When BaZnCr2O8 (barium zinc chromium oxide) in #148 is calculated with DFT (r2SCAN), the energy above the convex hull is 29 meV atom⁻¹, the energy of cohesion is 4.92 eV per atom and the density is 4.51 g/cm³.
We ran optB86b-vdW on F substituting for N (site 4 of 8) in ZnN6 in C2 (8.33% F) and found that its calculated largest energy gap near the Fermi level is 0.762 eV and its calculated occupied-unoccupied gap is 0.762 eV.
When Al24Zr8.9Sr7.1Y4.5O31.1N24.4 glass is calculated with r2SCAN+rVV10 (remark: a learned potential made the glass), the density is 4.080 g/cm³, the modulus of elasticity is 126.676 GPa, the average cation coordination is 4.925, the bond length averaged over all bonds is 2.137 angstrom and the formation energy is -2.478 eV per atom.
When the vacancy–vacancy complex (V_{Ti}–V_{O}) in rutile titanium dioxide in #136 is calculated with hybrid DFT (HSE06) (remark: sensitive to the host's soft mode), the metastable (-1/-2) CTL above the VBM is 0.41 eV and the metastable (-1/-2) CTL below the CBM is 2.97 eV.
We ran DFT (r2SCAN) on ThCd3 in P63/mmc and found that its elastic shear modulus is 20.3 GPa, its modulus of elasticity is 55.7 GPa, its Poisson's ratio is 0.37, its density is 9.51 g/cm³, its B is 73.3 GPa and its universal anisotropic index is 1.0.
When Be4SiN4 in #215 is calculated with DFT (r2SCAN), the elastic shear modulus is 232 GPa and the modulus of elasticity is 532 GPa.
We ran r2SCAN with HSE06 band edges on Si on Ga's site in AgMg2GaS4 in I-42m and found that its number of unpaired electrons in the +1 charge state is 0.00, its number of unpaired electrons in the 0 charge state is 1 and its number of unpaired electrons in the -1 charge state is 0.00.
When TiSnSe2 (titanium tin selenide) in #194 is calculated with DFT (r2SCAN), the reflectance dip wavelength is 420 nm and the reflectance R(λ_dip) is 30 %.
When I-42d CuGaS2(110) on R3m GeTe(11-20) is calculated with r2SCAN+rVV10, the d_min (film–substrate) is 2.40 angstrom and the potential step due to the interface dipole is 0.42 eV.
We ran DFT (PBEsol) on the W-Pt compound WPt3 in #194 and found that its N(E) within ~0.2 eV of E_F is 0.577 states/eV per atom.
When the Mg-Cr-Rh compound Mg4CrRh5 in #123 is calculated with DFT (r2SCAN), the logarithmic derivative of the magnetic moment with respect to volume is 0.84 and the B is 138 GPa.
We ran r2SCAN with HSE06 band edges on O-site Cl in orthorhombic bismuth triborate (4a site at x = 0.21, y = 0.31, z = 0.54, growth conditions giving the lowest defect formation energy) (remark: further charges may be stable) and found that its defect formation energy at mid-gap is 2.53 eV.
We ran DFT (r2SCAN) on the W-Mn-Al compound W3Mn2Al in #164 and found that its B_0 is 197 GPa.
When the (0 0 1) surface plane of Pd8GaGe2 (palladium gallium germanide) in #71 (slab thickness = 11.6 Å) is calculated with MS1 (remark: doubtful: it includes the strain energy of another functional's geometry), the E_surf is 1.48 J/m2.
When electrons in Al2BiSb in I-42d is calculated with r2SCAN + spin-orbit coupling (remark: The undoped crystal's own electrons and holes change the coefficient by 10 μV/K or more up to 10¹⁸ per cm³ at 900 K, and the second set's often at heavier doping and lower temperature too. Those values hang on the gap, and on giving electrons and holes the same relaxation time. r2SCAN usually makes a gap too narrow. HSE06 gives these bands a gap of 0.86 eV), the 300 K Seebeck coefficient when doped to 1e+18 carriers per cubic centimeter is -249 μV K⁻¹, the 300 K Seebeck coefficient when doped to 1e+19 carriers per cubic centimeter is -193 μV K⁻¹, the 300 K Seebeck coefficient when doped to 1e+20 carriers per cubic centimeter is -121 μV K⁻¹ and the 300 K Seebeck coefficient when doped to 1e+21 carriers per cubic centimeter is -44 μV K⁻¹.
When L12 CrPt3 in #221 is calculated with vdW-DF-cx, the N(E) within ~0.2 eV of E_F is 1.193 states/eV per atom, the avg. Fermi velocity v_F is 3.267 10⁵ m/s, the spin polarization near E_F is 56.16 % and the maximum local spin moment is 2.622 μB. Experiment gives it an ordered moment of 2.88 μB (for Cr, polarized neutron diffraction).
We ran DFT (r2SCAN) on Fe6Ge5 (iron germanide) in #12 and found that its Fe 3d contribution to N(E_F) in states per eV per Fe atom is 0.56, its Ge 4s contribution to N(E_F) in states per eV per Ge atom is 0.052 and its Ge 4p contribution to N(E_F) in states per eV per Ge atom is 0.15.
When a dilute Al solute in TiVN2 in P4/mmm is calculated with DFT (r2SCAN) (remark: it replaces V; with a chemical potential of -1.68 eV for the replaced atom), the dissolution energy from the elemental solute is -1.64 eV.
When the (1 0 1) surface plane of V-Au-Ga compound VAuGa in #129 (Ga termination above V) is calculated with DFT (r2SCAN), the sphere-integrated magnetisation of the outermost vanadium atoms is 2.14 μB.
When Mg5AgGa6 in Immm is calculated with DFT (r2SCAN), the Ag 4d orbital occupancy per atom is 9.8, the occupied Ag 4d band centre relative to E_F is -5.44 eV, the Ga 4s orbital occupancy per atom is 1.4, the occupied Ga 4s band centre relative to E_F is -6.04 eV, the Ga 4p orbital occupancy per atom is 2.7 and the occupied Ga 4p band centre relative to E_F is -3.25 eV.
We ran DFT (r2SCAN) on the (1 1 0) surface plane of Fe-Ni compound FeNi7 in #225 (half a layer of Ni termination above FeNi3) and found that its sphere-integrated magnetisation of the outermost nickel atoms is 0.88 μB and its sphere-integrated magnetisation of the outermost iron atoms is 3.27 μB.
When Sc3Pd2Au2 in C2/m is calculated with DFT (r2SCAN), the unscreened free-electron (Drude) plasma energy is 3.35 eV, the minimum unscreened plasma energy over polarizations is 2.98 eV, the position of the lowest plasmon resonance is 11.59 eV, the −Re(ε)/Im(ε) at a wavelength of 633 nm is 0.04, the solar-weighted absorptance of an optically thick sample is 46 % and the luminous transmittance of a 10 nm thick film is 37 %.
We ran DFT (r2SCAN) on the Zr-Ag compound Zr2Ag in #139 and found that its unscreened free-electron (Drude) plasma energy is 3.86 eV, its minimum unscreened plasma energy over polarizations is 3.74 eV, its position of the lowest plasmon resonance is 12.97 eV, its −Re(ε)/Im(ε) at a wavelength of 633 nm is 0.00, its solar-weighted absorptance of an optically thick sample is 41 % and its luminous transmittance of a 10 nm thick film is 18 %.
We ran r2SCAN+U shifted to the HSE06 gap on Fe3(BO3)F3 in #176 and found that its ordinary refractive index at 589 nm is 1.71 and its c-axis refractive index at 589 nm is 1.67.